In the laboratory, NH7CuC4O5 (P21/c, 72 atoms per cell, 223 K, diffraction) shows a unit cell volume of 694.2 Å³. In the laboratory, Na2MgC2O6 (R-3, hexagonal axes, 33 atoms per cell, diffraction) shows a unit cell volume of 347 Å³. According to lab measurements, CeNiC2 (orthorhombic CeNiC2 type, Amm2, Z = 2, 300 K, neutron powder diffraction) has a unit cell volume of 108.6 Å³. In the laboratory, CuN4S4Cl2 (Pnma, 44 atoms per cell, diffraction) shows a unit cell volume of 828.9 Å³. According to lab measurements, Na6MnTe4 (P63mc, 22 atoms per cell) has a unit cell volume of 689.9 Å³. In the laboratory, BeSO4(H2O)4 (tetragonal H4_3, I-4c2, 72 atoms per cell) shows a unit cell volume of 691.4 Å³. According to lab measurements, AlSb (zinc blende, F-43m, Z = 4) has a unit cell volume of 230.9 Å³. According to lab measurements, NH4Br (tetragonal, PH4I type, P4/nmm, Z = 2, 128 K) has a unit cell volume of 131.3 Å³. In the laboratory, SrTa2Bi2O9 (Aea2, Z = 4, diffraction) shows a unit cell volume of 769.3 Å³. According to lab measurements, BaZrO3 (cubic, Pm-3m, Z = 1) has a unit cell volume of 73.3 Å³. According to lab measurements, C18H15Cl6NO5 (P1, 45 atoms per cell, 298 K, diffraction) has a unit cell volume of 533.6 Å³. According to lab measurements, BaLaGaO4 (P212121, Z = 4, diffraction) has a unit cell volume of 431.8 Å³. In the laboratory, ThB6 (CaB6 type, Pm-3m, Z = 1, 1901 K, high-temperature X-ray diffraction) shows a unit cell volume of 72.41 Å³. In the laboratory, K2Na4Co2O5 (P42/mnm, 26 atoms per cell) shows a unit cell volume of 414.7 Å³. In the laboratory, CdH14C10N4 (P3221, 87 atoms per cell, 300 K, diffraction) shows a unit cell volume of 898.5 Å³. According to lab measurements, V2CoP2H8O14 (I4/m, Z = 2, 293 K, diffraction) has a unit cell volume of 524.6 Å³.